| compound | space group | case | functional | remark | result | measured |
|---|---|---|---|---|---|---|
| VCoRhIr | Pmmm | - | DFT-r2SCAN | - | magnetic moment per atom 0.00 Bohr magnetons per atom | - |
| PaPSe | #139 | - | DFT-r2SCAN | - | mean Bader atomic volume of protactinium 19.2 Å3; mean Bader atomic volume of phosphorus 18.9 Å3; mean Bader atomic volume of selenium 25.8 Å3 | - |
| In0.6875Ga0.3125As0.875Sb0.125/In0.1875Al0.8125Sb on GaSb(001) | - | - | HSE06 + SOC | - | conduction band offset (In0.1875Al0.8125Sb relative to In0.6875Ga0.3125As0.875Sb0.125) 1.335 eV; valence band offset (In0.6875Ga0.3125As0.875Sb0.125 relative to In0.1875Al0.8125Sb) -0.152 eV; theoretical bandgap of In0.6875Ga0.3125As0.875Sb0.125 0.124 eV; theoretical bandgap of In0.1875Al0.8125Sb 1.307 eV | - |
| BaInVF6 | P3m1 | - | DFT-HSE06 | - | max abs(m) in V atomic spheres 1.54 μB | - |
| Cd5TeS4 | #82 | temperature: 300, mass of: Te, mass: 32.1 | Boltzmann equation in r2SCAN, with Te's mass set to 32.1 | - | wave-like tunneling fraction of the lattice thermal conductivity at 300 K from the Boltzmann transport equation in r2SCAN with the mass of one element altered 1.49 %; four-phonon contribution to the total scattering rate of heat-carrying phonons at 300 K with one element's mass modified (BTE, r2SCAN) 29.3 %; κ-weighted median phonon MFP at 300 K with mass substitution on one element (Boltzmann transport, r2SCAN meta-GGA) 190.9 nm; lattice thermal conductivity along the a axis at 300 K from the Boltzmann transport equation in r2SCAN with the atomic mass of one element changed 8.93 W/m-K; phonon thermal conductivity along the b axis at T = 300 K from r²SCAN Boltzmann transport calculations with the mass of one atomic species modified 8.93 W/m-K; κL along c at 300 K (r2SCAN BTE, mass of one atomic species changed) 7.74 W/m-K | - |
| cadmium hafnium chloride CdHfCl6 | #163 | - | r2SCAN + SOC | - | VB spin splitting 0.00 meV; spin-splitting parameter α of the valence band 0.00 eV Å; spin splitting of the conduction band 0.00 meV; linear spin-splitting coefficient of the conduction band 0.00 eV Å | - |
| intermetallic Fe5Ga | #12 | - | DFT-HSE06 | - | ΔHf -0.10 eV per atom | - |
| rubidium sodium gallium phosphide RbNa8Ga3P6 | #62 | - | DFT-r2SCAN | - | me* along b 0.63 m0; electron effective mass along the c axis 2.4 m0; electron m* (∥ a) 7.3 m0 | - |
| cubic Sc2O3 | Ia-3 | F on O's site next to N on O's site | DFT-HSE06 | the host may rearrange around F_O–N_O(+5) | Eb ((F_O–N_O)^{5+} formed from F_O^{+} + N_O^{4+}, > 0 is attractive) -0.97 eV | - |
| intermetallic YCoAl4 | #51 | - | DFT-r2SCAN | - | reflectance (λ = 450 nm) 54 %; reflectance (λ = 550 nm) 53 %; reflectance (λ = 633 nm) 59 %; reflectance (λ = 650 nm) 59 % | - |
| cubic double perovskite Ba2ZnReO6 | - | - | r2SCAN + SOC | - | magnetocrystalline anisotropy constant -14.3 MJ/m³; MAE -12 meV per magnetic atom; spin contribution to the magnetization 0.09 T | saturation moment per atom = 0.024 μB (powder, 2 K, SQUID magnetometry) |
| calcium lanthanum tantalum oxide Ca2LaTaO6 | #7 | - | r2SCAN+rVV10 | - | shear elastic modulus 69 GPa; E 178 GPa | - |